compound & symmetry & theory & result & expt. \\
\hline
post-perovskite CaPtO$_3$ & - & LAK & isotropic shear modulus 78.8 GPa; isotropic Young's modulus 203 GPa; isotropic Poisson's ratio 0.290; elastic constant C11 354 GPa; elastic constant C12 95.6 GPa; elastic constant C13 63.8 GPa & - \\
CuInTe$_2$ (copper indium telluride) & I$\bar{4}$2d & DFT (LDA) & isotropic shear modulus 22.5 GPa; isotropic Young's modulus 59.6 GPa; isotropic Poisson's ratio 0.323; elastic constant C11 74.9 GPa; elastic constant C12 47.4 GPa; elastic constant C13 46.5 GPa & Young's modulus = 64 GPa (chalcopyrite, ultrasound), Poisson's ratio = 0.313 \\
Ca2Fe2O5 & Pnma & DFT (LDA) & isotropic shear modulus 63.3 GPa; isotropic Young's modulus 165 GPa; isotropic Poisson's ratio 0.305; elastic constant C11 211 GPa; elastic constant C12 102 GPa; elastic constant C13 80.6 GPa & - \\
CaFeSi2O6 & C2/c & revPBE & isotropic shear modulus 48.2 GPa; isotropic Young's modulus 123 GPa; isotropic Poisson's ratio 0.273; elastic constant C11 181 GPa; elastic constant C12 53.2 GPa; elastic constant C13 54.0 GPa & shear modulus = 61.8 GPa (Brillouin scattering) \\
cubic perovskite TlMnCl3 & Pm-3m & r2SCAN0 & isotropic shear modulus 19.5 GPa; isotropic Young's modulus 50.2 GPa; isotropic Poisson's ratio 0.286; elastic constant C11 69.2 GPa; elastic constant C12 24.1 GPa; elastic constant C13 24.1 GPa & - \\
RhAs3 & Im-3 & revPBE+D3 & isotropic shear modulus 78.9 GPa; isotropic Young's modulus 197 GPa; isotropic Poisson's ratio 0.252; elastic constant C11 248 GPa; elastic constant C12 74.9 GPa; elastic constant C13 74.9 GPa & - \\
delafossite PdCrO$_2$ & - & PBE+D3 & isotropic shear modulus 64.1 GPa; isotropic Young's modulus 172 GPa; isotropic Poisson's ratio 0.338; elastic constant C11 221 GPa; elastic constant C12 99.2 GPa; elastic constant C13 144 GPa & - \\
ZrGeO4 & I41/a & B3LYP & isotropic shear modulus 95.6 GPa; isotropic Young's modulus 250 GPa; isotropic Poisson's ratio 0.306; elastic constant C11 408 GPa; elastic constant C12 171 GPa; elastic constant C13 132 GPa & - \\
inverse spinel NFO & Imma & PBE+U & isotropic shear modulus 68.5 GPa; isotropic Young's modulus 181 GPa; isotropic Poisson's ratio 0.325 & NiFe2O4 (Fd-3m): shear modulus = 73.4 GPa (polycrystal, 298 K), Young's modulus = 180 GPa, Poisson's ratio = 0.327 (polycrystal, 298 K) \\
Ba$_2$YCu$_4$O$_8$ (Y-124) & Cmmm & r2SCAN+rVV10 & isotropic shear modulus 52.7 GPa; isotropic Young's modulus 139 GPa; isotropic Poisson's ratio 0.316; elastic constant C11 295 GPa; elastic constant C12 82.1 GPa; elastic constant C13 115 GPa & - \\
B2 nickel titanium & Pm$\bar{3}$m & MS2 & isotropic shear modulus 42.3 GPa; isotropic Young's modulus 117 GPa; isotropic Poisson's ratio 0.383; elastic constant C11 193 GPa; elastic constant C12 154 GPa; elastic constant C13 154 GPa & Young's modulus = 83 GPa (austenite, approximate value), Poisson's ratio = 0.33 (austenite), C11 = 180 GPa (B2), C12 = 150 GPa (B2); TiNi (phase not stated): shear modulus = 27 GPa (parent (austenite) phase) \\
rock-salt PbSe & Fm-3m & PBE0 & isotropic shear modulus 30.3 GPa; isotropic Young's modulus 76.2 GPa; isotropic Poisson's ratio 0.257; elastic constant C11 129 GPa; elastic constant C12 13.7 GPa; elastic constant C13 13.7 GPa & shear modulus = 25.3 GPa (rock salt, ultrasonic sound velocity), Young's modulus = 64.8 GPa, Poisson's ratio = 0.27 (polycrystal, PECS sintered), C11 = 123.7 GPa (rock salt, 298 K), C12 = 19.3 GPa (rock salt, 298 K) \\
C49 zirconium disilicide & - & RPBE & isotropic shear modulus 91.5 GPa; isotropic Young's modulus 219 GPa; isotropic Poisson's ratio 0.197; elastic constant C11 226 GPa; elastic constant C12 72.5 GPa; elastic constant C13 83.1 GPa & Young's modulus = 259.97 GPa, Poisson's ratio = 0.22 \\
1T-titanium diselenide & P$\bar{3}$m1 & DFT-PBE & isotropic shear modulus 11.5 GPa; isotropic Young's modulus 27.4 GPa; isotropic Poisson's ratio 0.197; elastic constant C11 91.7 GPa; elastic constant C12 19.3 GPa; elastic constant C13 1.5 GPa & C11 = 120 GPa (trigonal, single crystal, inelastic neutron scattering), C12 = 42 GPa \\
hcp zinc & - & rVV10 & isotropic shear modulus 31.8 GPa; isotropic Young's modulus 79.8 GPa; isotropic Poisson's ratio 0.256; elastic constant C11 169 GPa; elastic constant C12 47.6 GPa & shear modulus = 43 GPa (hcp), Young's modulus = 108 GPa (298 K), Poisson's ratio = 0.25 (298 K), C11 = 161.1 GPa (hexagonal, single crystal, 298 K), C12 = 34.2 GPa (hcp) \\
RbCaF3 & Pm-3m & MS2 & isotropic shear modulus 28.5 GPa; isotropic Young's modulus 72.3 GPa; isotropic Poisson's ratio 0.270; elastic constant C11 115 GPa; elastic constant C12 21.0 GPa; elastic constant C13 21.0 GPa & shear modulus = 27.28 GPa (perovskite, 298 K, Hill average of measured single-crystal constants, ultrasonic pulse), Poisson's ratio = 0.27 (perovskite, 298 K, Hill average of measured single-crystal constants, ultrasonic pulse) \\
hcp lutetium & - & OFR2 & isotropic shear modulus 34.9 GPa; isotropic Young's modulus 84.8 GPa; isotropic Poisson's ratio 0.215; elastic constant C11 99.6 GPa; elastic constant C12 31.5 GPa; elastic constant C13 21.3 GPa & shear modulus = 27.2 GPa (hcp), Young's modulus = 68.6 GPa (hcp, 300 K), Poisson's ratio = 0.261 (hcp, 300 K), C11 = 86.23 GPa (hcp, single crystal, 300 K), C12 = 32 GPa (hcp, single crystal, 300 K), C13 = 28 GPa (single crystal) \\